Computed values

LaAlO3, interstitial Na (Na_i) diffusion, rhombohedral, q = +1 by RPA+ on r2SCAN's orbitals (remark: this method missed its lab check) → migration barrier (in all three dimensions) 1.21 eV
zircon-type HoVO4 by PBE+U → elastic constant C33 300 GPa, elastic constant C44 45.7 GPa, elastic constant C66 19.8 GPa [measured: C33 310.5 GPa, C44 48.5 GPa, C66 16.1 GPa]